Experiment gives RbSc(SeO3)2 (P63mc) a = 5.593, c = 12.233 Å (298 K, diffraction). Within RPBE, RbSc(SeO3)2 in P6_3mc, #186 is found to have a lattice constant a of 5.728 Å and a cell length c of 13.653 Å.

Within hybrid DFT (HSE06), a configurationally random alloy of CdxCr1−xSe (x = 0.875) in P6_3mc, #186 is found to have a theoretical band gap of 1.14 eV.